r2SCAN+rVV10 predicts that C24H30Dy2O18P6 (space group P-1) (remark: 4f levels left out) has a hull distance of 86 meV per atom and a crystal density of 2.28 g/cm3.
r2SCAN+rVV10 gives Cd3HgSe4 (space group P6_3mc) a bulk modulus of 54 GPa.
r2SCAN+rVV10 predicts that InSeTe2 (space group P2_1/m) has a density of electronic states at ε_F of 0.18 per eV per atom.
r2SCAN meta-GGA predicts that the Cu 2p core level of CuTa2O6 (space group P42/mnm) (reference: copper, in space group 225) (remark: Divalent Cu's line probably comes out about 1.5 eV too low, so even the shift's sign may be wrong) has a core-level shift in the initial-state approximation of -0.34 eV.
r2SCAN shifted to the HSE06 gap gives HfMgN2 (space group R-3m) a RI (long-wavelength limit) of 2.59, an electronic part of the relative permittivity (ε_el) of 6.71, a 589 nm refractive index of 2.74, a birefringence Δn at long wavelengths of 0.198, an optical anisotropy Δn (589 nm) of 0.232 and an E_onset (direct absorption, α = 1/μm) of 3.47 eV.
r2SCAN meta-GGA gives Ag2F6GaTl (space group R-3) a hull distance of 26 meV per atom, a cohesive energy E_c of 3.63 eV atom⁻¹, a crystal density of 6.49 g/cm3 and an E_form (SOC) of -2.014 eV atom⁻¹.
HSEsol gives BO3Y (space group R-3c) an onset of the high-absorption region (α ≥ 10/μm) of 7.910 eV, a reflectance at 589 nm of 7.290 %, a 589 nm refractive index of 1.740, an extinction coefficient k at 589 nm of 0.000, a 193 nm refractive index of 1.981 and an extinction coefficient k at 193 nm of 0.000.
r2SCAN+rVV10 with HSE06 band edges predicts that the Te2O5(100) [P2_1]/Al2O3(0001) [R-3c] heterointerface, fit 3 has a VBM of Te2O5 relative to Al2O3 of -0.0981 eV and a CBM of Te2O5 relative to Al2O3 of -4.96 eV.
HSE06 hybrid DFT predicts that β-GaSe (0001) (outermost layer Se, subsurface Ga, from the bulk band edges) has a surface ionization potential of 5.53 eV. When GaSe (P-6m2) is measured, the surface ionisation energy is 5.4 eV (ultraviolet photoemission in ultrahigh vacuum).
r2SCAN+rVV10 gives AgCl4H2 (space group P-1) a magnetic moment per atom of 0.00 μ_B/atom.
r2SCAN+rVV10 with HSE06 band edges gives P42/nmc ZrO2(001) on Fd-3m Y2Ti2O7(100) a VBM of ZrO2 relative to Y2Ti2O7 of 0.636 eV and a CBM of ZrO2 relative to Y2Ti2O7 of 1.83 eV.
r2SCAN meta-GGA predicts that olivine-type Al2MgS4 (at a temperature of 300 K) has a lattice thermal conductivity κ_L of 5.4 W/(m·K), a phonon thermal conductivity of the isotopically pure crystal of 5.5 W/(m·K), a lattice thermal conductivity at a grain size of 100 nm of 3.8 W/(m·K), a lattice component of thermal diffusivity of 2.9 mm²/s, a constant-volume heat capacity of 1.85 MJ/(m³ K) and a heat-capacity-weighted anharmonic phonon linewidth as a percentage of frequency of 1.4.
r2SCAN meta-GGA predicts that Pt3RhZn4 (space group P4/mmm) has a mean Bader effective charge Q_B of Rh of -0.40 e, a mean Bader effective charge Q_B of Pt of -0.71 e and a mean Bader effective charge Q_B of Zn of 0.63 e.
vdW-DF-cx predicts that Ir substituting for Nb (site 2 of 2) in NbSe2 (space group P63/mmc) (1 in 12) (remark: doubtful: it includes the strain energy of another functional's geometry) has a substitution energy of 2.22 eV.
HSEsol gives a two-dimensional crystal of Cl3In (in the InBr3 lattice) (remark: doubtful) a harmonic mean of the directional hole effective masses of 5.778 m_0.
r2SCAN+rVV10 with HSE06 band edges predicts that an As-for-Ge substitution in GeMgTe2 (space group R-3m) has a trap level E_t − E_v (+/−) of 0.43 eV and a trap depth E_c − E_t (+/−) of 0.19 eV.
r2SCAN meta-GGA gives CuIn4MgS8 (space group R3m) a magnetic moment per atom of 0.07 μ_B/atom.
r2SCAN with HSE06 band edges predicts that an O vacancy in diopside (CaMgO6Si2) (at (0.14, 0.25, 0.68), Wyckoff 8f) (remark: further charges may be stable) has a ZPL of the conduction-band-to-defect transition (initial charge state +1) of 3.90 eV, a Franck-Condon shift d_FC for capture of an electron by a center of charge +1 of 1.55 eV, a mean phonon energy of the q → q − 1 electron-capture transition with q = +1 of 73 meV, a lower limit on the Huang–Rhys factor for electron capture by a center of charge +1 of 21.2, a classical barrier height E_b for radiationless electron capture at defect charge +1 of 0.89 eV and a photoluminescence peak energy for radiative recombination of a conduction-band electron with the defect in charge state +1 of 2.35 eV.
r2SCAN meta-GGA predicts that WPt (space group Amm2) has a volume per atom of 15.3 Å³ per atom.
DD-RSH-CAM gives a H interstitial in Ca2N2Zn (space group I4/mmm) a trap level E_t − E_v (+/−) of 1.54 eV and a trap depth E_c − E_t (+/−) of 0.56 eV.
rVV10 predicts that BiSbSTe2 (space group Cm) (+2% uniaxial strain along [010]) has a lowest ω_opt(Γ) (< 0 if imaginary) of -34.80 cm⁻¹.
r2SCAN+U predicts that CaCo2F6 (space group P-31m) has an average Bader volume per Ca atom of 12.0 Å³, an average Bader volume per Co atom of 9.1 Å³ and an average Bader volume per F atom of 14.6 Å³.
r2SCAN meta-GGA gives P10Si7Sr (space group P1) a V_zz(Sr) of -2.71 ×10²¹ V/m², a (V_xx − V_yy)/V_zz at the Sr site of 0.70, an absolute value of eQV_zz/h at the strontium nucleus of 20.0 MHz and a highest-frequency Sr NQR line of 3.19 MHz.
r2SCAN+rVV10 gives Ca2Rh3Cu (space group R-3m) a near-Fermi-level density of states (DOS, window half-width ≈ 0.2 eV) of 0.895 states/eV per atom.